First-principles data

crystal  symmetry  system  functional  remark  result  expt.
cubic inverse perovskite Sr3SiO  -  -  optPBE-vdW  -  average volume per atom 25.9 Å³ per atom  Sr3SiO (Pnma): volume 25.54 Å³/atom (diffraction)
C30H28N4  P-1  -  r2SCAN+rVV10  -  average electron effective mass 2.40 mₑ  -
ThHf4N6  Cmcm  -  r2SCAN meta-GGA  -  density ρ 12.27 g/cm³; decomposition energy ΔEd (compound minus competing phases) -13 meV atom⁻¹; cohesive energy 7.39 eV atom⁻¹; D(EF) 0.27 per eV per atom  -
Co7Ni  Fm-3m  -  r2SCAN meta-GGA  -  bare intraband plasma frequency ħω_p 7.05 eV; lowest plasmon energy ħω_pl 12.18 eV; −Re(ε)/Im(ε) at a wavelength of 633 nm 0.47; total solar absorptance of an opaque surface 28 %; luminous transmittance T_lum for a 10 nm thin film 23 %; mean imaginary part of the interband dielectric function from 800 to 2500 nm 36  -
tetragonal Zr2Si(101) on a hexagonal ZnO(10-10) substrate  -  -  r2SCAN+rVV10 with HSE06 band edges  this method failed a lab check: a barrier's change between two metals on one substrate  electron Schottky barrier -0.13 eV; hole Schottky barrier 2.66 eV  -
Mg2CdZn2Te5  I-4m2  (001) slab, a half-occupied layer of Zn termination above Te and Cd, from the bulk band edges  HSE06 hybrid DFT  -  VBM depth below vacuum 5.70 eV  -
film of cubic LaSe(100) on hexagonal GaN(10-10)  -  -  r2SCAN+rVV10  -  minimum distance across the interface d_min 2.48 Å; interface dipole -1.97 eV  -
Na2ZnRh2O6  C2/m  -  r2SCAN meta-GGA  -  average volume of sodium atoms by Bader partitioning 8.1 Å^3; average volume of zinc atoms by Bader partitioning 8.9 Å^3; average volume of rhodium atoms by Bader partitioning 11.4 Å^3; average volume of oxygen atoms by Bader partitioning 13.5 Å^3  -